Simulation summary

Experiment gives SiO2 (P42/mnm) an optical gap of 8.75 eV (single crystal, 290 K, optical absorption threshold).
Q: What does HSE06@PBE give for stishovite (silicon dioxide)?
A: The theoretical minimum direct band gap is 7.534 eV.

Q: What does r²SCAN give for BaGaSbO [#186]?
A: The net magnetic moment μ is 0.00 Bohr magnetons per atom.

Task: estimate the r²SCAN result for Mg<sub>3</sub>Sc<sub>2</sub>Si<sub>3</sub>O<sub>12</sub> [#122].
Answer: calculated density 3.41 g/cm³, energy above the convex hull of competing phases 39 meV/atom and cohesive energy E<sub>c</sub> 6.30 eV atom⁻¹

Q: What does LDA give for a 2D form of CuSnO<sub>2</sub> [#99] (2 monolayers) (remark: doubtful)?
A: The cleavage energy E<sub>cl</sub> is 0.48 J/m^2.

Task: estimate the HSE06+D3 result for strontium nitride iodide (Sr<sub>2</sub>NI) [#166].
Answer: theoretical minimum direct energy gap 2.81 eV, calculated density 5.16 g/cm³ and energy above the convex hull of competing phases -101 meV/atom

Task: estimate the r²SCAN result for RbGdPt<sub>6</sub>Be<sub>2</sub> [#191].
Answer: maximum magnetic moment on an individual atom 7.02 μB, μ<sub>0M</sub> 0.39 T, absolute DOS spin polarization at E<sub>F</sub> 7 % and energy of the lowest non-ferromagnetic order relative to the ferromagnetic state 0.0 meV per magnetic atom

Q: What does PBE+D3(BJ) give for a 2D form of BiSbSe<sub>2</sub>Te [#12] (2 monolayers)?
A: The cleavage energy E<sub>cl</sub> is 0.42 J/m^2.

Task: estimate the PBEsol result for InGaN2 [P3m1] (+1.2% biaxial strain in the (0001) plane).
Answer: longitudinal sound velocity v<sub>l</sub> (polycrystalline) 6.061 km s⁻¹, shear sound speed (polycrystalline) 3.294 km s⁻¹ and Debye temperature Θ<sub>D</sub> from the average sound velocity 458.6 K